Simulation summary

cubic Zn4P6N12S in I-43m, N-on-Zn antisite defect (NZn) | r2SCAN with HSE06 band edges | zero-phonon line for electron capture in charge state 0: 3.85 eV | Franck–Condon shift for electron capture at charge 0: 3.46 eV
orthorhombic Sc2FeRhGa4 in Amm2 | r2SCAN meta-GGA | zz component of the Fe electric-field-gradient tensor in its principal axis system: 4.14 ×10²¹ V/m² | EFG asymmetry parameter η at the Fe site: 0.47 | zz component of the Rh electric-field-gradient tensor in its principal axis system: 6.24 ×10²¹ V/m² | EFG asymmetry parameter η at the Rh site: 0.25
rhombohedral Pt2Co3 in R-3m, cell parameters taken from Pt2Cu3 | r2SCAN meta-GGA | lowest zone-center optical phonon frequency (negative if imaginary): -69.61 cm-1
double perovskite La2MgPtO6, F incorporated on the O sublattice (FO), Wyckoff 4e, x = 0.34, y = 0.21, z = 0.04 | r2SCAN with HSE06 band edges | free-to-bound emission linewidth at 300 K (hole capture in charge state 0): 0.67 eV
rhombohedral Ba6Ca7 in R-3m | r2SCAN meta-GGA | rigidity modulus: 7.8 GPa | Young's modulus of elasticity: 19.4 GPa | Poisson ratio (ν): 0.24 | density: 2.53 g/cm3 | bulk modulus under hydrostatic loading: 12.6 GPa | universal anisotropy: 0.51
tetragonal HfTa4Nb5 in P4/mmm | PET-OMAD-S (machine-learned potential) | formation energy: 0.02 eV atom⁻¹
tetragonal Cs3Ag2Cl2Br3 in I4/mmm, +2% [110] uniaxial strain | r2SCAN+SOC | average volume per atom: 37.8 Å³/atom
AgZn2I5 in P1, at 1.5 GPa | r2SCAN meta-GGA (remark: without LO-TO splitting) | top zone-centre optical mode: 207 cm-1
cubic ScPd2Pb in Fm-3m | r2SCAN meta-GGA (remark: metallic, and in good metals electrons carry most of the heat) | Pugh's ductility index (B/G): 4.45 | longitudinal sound velocity: 3.88 km s⁻¹ | speed of sound (transverse waves): 1.61 km s⁻¹ | mean sound speed: 1.82 km s⁻¹ | characteristic Debye temperature Θ: 206 K | minimum phonon thermal conductivity: 0.57 W/mK
LaMgIn in Imma | r2SCAN meta-GGA | mean atoms-in-molecules (AIM) charge on La: 1.07 e | mean atoms-in-molecules (AIM) charge on In: -1.85 e
tetragonal Li2AmSiO4 in I-42m | r2SCAN meta-GGA | N_v at 300 K: 3.3e+21 cm^-3 | separation of the two highest valence bands in the VBM spin channel: 0.00 eV
tetragonal Cd2HgS2Te in I-4m2, Bi incorporated on the Te sublattice (BiTe), sublattice concentration 1/5 | DD-r2SCANH | largest on-site spin moment: 0.514 μB
tetragonal Ba2Ag3AuZn4 in P-4m2 | r2SCAN meta-GGA | worst-axis ρ_0λ: 25.8 ×10⁻¹⁶ Ω m²
orthorhombic ZrGeTe4 in Cmc2_1, Br incorporated on the Te sublattice (BrTe), Wyck. 4a, frac. coords. 0 0.22 0.42 | HSE06 hybrid DFT (remark: further charges may be stable) | donor level (0/+) above E_v: 0.72 eV | donor ionization energy (0/+): 0.02 eV
MgCd3Te4 in Amm2 | r2SCAN+rVV10 | rigidity modulus: 13.4 GPa | Young's modulus of elasticity: 36.3 GPa | Poisson ratio (ν): 0.35 | density: 5.28 g/cm3 | bulk modulus under hydrostatic loading: 41.5 GPa | universal anisotropy: 1.0
hexagonal Hf3NiZn2Al3 in P-62m | r2SCAN meta-GGA | hafnium 5d occupation number per atom: 3.3 | DOS-weighted average of E − E_F over occupied Hf 5d states: -2.42 eV | nickel 3d occupation number per atom: 8.8 | DOS-weighted average of E − E_F over occupied Ni 3d states: -2.79 eV | zinc 3d occupation number per atom: 9.9 | DOS-weighted average of E − E_F over occupied Zn 3d states: -7.84 eV
monoclinic La2Fe2SiGe3 in Cm | r2SCAN+rVV10 (remark: doubtful: it includes the strain energy of another functional's geometry) | formation energy: -0.50 eV atom⁻¹
Ba4Cu in I4/m | r2SCAN meta-GGA | Ba–Cu nearest-neighbor distance: 3.45 angstrom
tetragonal BaPdF4 in I4/mcm | HSE06 hybrid DFT | calculated minimum direct band gap: 3.79 eV | calculated band gap with SOC: 3.73 eV
cubic perovskite BaSnO3 | BEEF-vdW | cell length a: 4.188 angstrom [experimental value: a = 4.117 Å (powder, X-ray diffraction)]
tetragonal Ge3SiS8 in I-4 | DD-RSH-CAM with spin-orbit coupling | calculated band gap E_g: 4.01 eV
orthorhombic Tl2VBr5 in Cmcm | r2SCAN+U+rVV10 | net spin moment: 0.00 μB/atom
hexagonal Y3Mg3RhCuGa in P-6 | r2SCAN meta-GGA | interband imaginary permittivity ε″ at 3 eV: 8.4 | interband imaginary permittivity ε″ at 5 eV: 6.2
HgF2 in Pnma, +3% uniaxial strain along [100] | GLLB-SC | calculated band gap E_g: 2.78 eV
Nd2BiO2 in I4/mmm | r2SCAN meta-GGA | B_0: 69 GPa
a-B0.4C0.24N0.36:H (50 at.% H, density 1.810 g/cm³) | r2SCAN+rVV10 (remark: a learned potential made the glass; the glass is under strong stress; this method failed its lab check; its conductivities tend to be low) | vibrational thermal conductivity at 100 K in the Allen–Feldman model: 0.405 W/mK | vibrational thermal conductivity at 150 K in the Allen–Feldman model: 0.611 W/mK | vibrational thermal conductivity at 200 K in the Allen–Feldman model: 0.772 W/mK | vibrational thermal conductivity at 250 K in the Allen–Feldman model: 0.900 W/mK | vibrational thermal conductivity at 400 K in the Allen–Feldman model: 1.16 W/mK | vibrational thermal conductivity at 500 K in the Allen–Feldman model: 1.26 W/mK
trigonal PbSb2B6N6Te(0001) slab in P3 | r2SCAN+rVV10 | surface energy: 0.14 J m⁻²
Ruddlesden–Popper Li2SrNb2O7 in Cmcm | r2SCAN meta-GGA | rigidity modulus: 77.3 GPa | Young's modulus of elasticity: 191 GPa | Poisson ratio (ν): 0.24 | density: 4.71 g/cm3 | bulk modulus under hydrostatic loading: 110 GPa | universal anisotropy: 0.75
triclinic HgIn2SeTe3 in P1 | r2SCAN meta-GGA | average volume per atom: 34.6 Å³/atom
trigonal CsAgPdF6 in P312 | r2SCAN meta-GGA | mean Bader atomic volume of cesium: 37.8 Å3 | mean Bader atomic volume of silver: 21.4 Å3 | mean Bader atomic volume of palladium: 10.5 Å3 | mean Bader atomic volume of fluorine: 16.1 Å3
monoclinic SrPb2O2Cl2 in C2/m | rVV10 | G_Hill: 12.61 GPa | aggregate Young's modulus Y (VRH): 33.06 GPa | Poisson's ratio (Hill): 0.311
orthorhombic Cu2GeTe3 in Imm2 | r2SCAN+rVV10 (remark: metallic, and in good metals electrons carry most of the heat) | electronic thermal conductivity at 300 K from the Wiedemann–Franz law (PBEsol+SOC): 9.8 W/mK | Pugh's ductility index (B/G): 2.31 | longitudinal sound velocity: 3.89 km s⁻¹ | speed of sound (transverse waves): 2.04 km s⁻¹ | mean sound speed: 2.28 km s⁻¹ | characteristic Debye temperature Θ: 228 K | minimum phonon thermal conductivity: 0.50 W/mK